## fergusonite LuNbO4 [C2/c, monoclinic], biaxial ε∥ = +4.5%, (001) plane
optB86b-vdW results
volume: 12.2 Å³/atom

## hexagonal CaCuB [P-6m2, hexagonal]
RPA@r2SCAN results
energy of formation: 0.19 eV/atom

## monoclinic Al4O4I3Br [Cm, monoclinic], fixed Sc4O4I3Br cell
r2SCAN+D3(BJ) results
remark: without LO-TO splitting
top optical phonon: 740 cm-1

## monoclinic FeRh8Pt2 [C2/m, monoclinic]
r2SCAN meta-GGA results
bulk modulus: 266 GPa

## amorphous Ta50Ti22Ge20Nb8 oxide
r2SCAN+rVV10 results
remark: a learned potential made the glass
Cahill-Pohl minimum thermal conductivity at 300 K: 0.77 W/(m K)
Cahill-Pohl minimum thermal conductivity at high temperature: 0.83 W/(m K)
longitudinal speed of sound: 4.07 km/s
transverse speed of sound: 2.27 km/s

## hexagonal Sc2ZrAl6 [P6/mmm, hexagonal]
r2SCAN meta-GGA results
colour CIELAB (L*): 75
colour CIELAB (a*): 1
colour CIELAB (b*): -1
colour CIELAB (C*): 1

## La2MgAl [Imm2]
r2SCAN meta-GGA results
colour CIELAB (L*): 84
colour CIELAB (a*): 0.00
colour CIELAB (b*): 5
colour CIELAB (C*): 5

## monoclinic MoO2Br2 [Cc, monoclinic]
HSE06 hybrid DFT results
electronic permittivity: 4.84
refractive index: 2.20
birefringence: 0.284
reflectance below the gap: 0.141
electronic polarisability: 15.0 Å³ per formula unit

## cubic MnFeRhSi [F-43m, cubic]
HSE06 hybrid DFT results
calculated band gap: 0.00 eV

## monoclinic BiSbSe2Te [P21/m, monoclinic], pressure: 3 GPa
optB88-vdW results
calculated band gap: 0.26 eV
experiment: BiSbSe2Te (alloy, R-3m) at ambient pressure: band gap = 0.16 eV (300 K, onset of infrared transmittance)

## tetragonal Fe2RuZn3 [P4/mmm, tetragonal], fixed Fe2RuAl3 cell
r2SCAN meta-GGA results
remark: doubtful: it relaxed to a cell whose proportions differ from the given one's by over 8%; without LO-TO splitting
top optical phonon: 260 cm-1

## rhombohedral SrY2Ni9 [R-3m, rhombohedral]
r2SCAN meta-GGA results
resistivity times mean free path along worst axis: 20.3 ×10⁻¹⁶ Ω m²
spin polarisation of current: -2 %

## hexagonal HfAuAl [P-62m, hexagonal]
r2SCAN meta-GGA results
field gradient Vzz (Hf): 16.1 ×10²¹ V/m²
field gradient's asymmetry (Hf): 0.99
quadrupole coupling size (Hf): 1315 MHz
highest NQR line (Hf): 252 MHz
field gradient Vzz (Al): -0.82 ×10²¹ V/m²
field gradient's asymmetry (Al): 0.23

## orthorhombic CaZrF6 [Cmme, orthorhombic]
DFT (PBEsol) results
remark: without LO-TO splitting
top optical phonon: 585 cm-1
experiment: CaZrF6 (Fm-3m): highest zone-centre phonon = 637 cm⁻¹ (powder, 295 K, micro-Raman)

## trigonal CsCdInSb2 [P3m1, trigonal]
r2SCAN+rVV10 results
bulk modulus: 28 GPa

## monoclinic Sr2Cu5F14 [C2/c, monoclinic]
r2SCAN meta-GGA results
bulk modulus: 68 GPa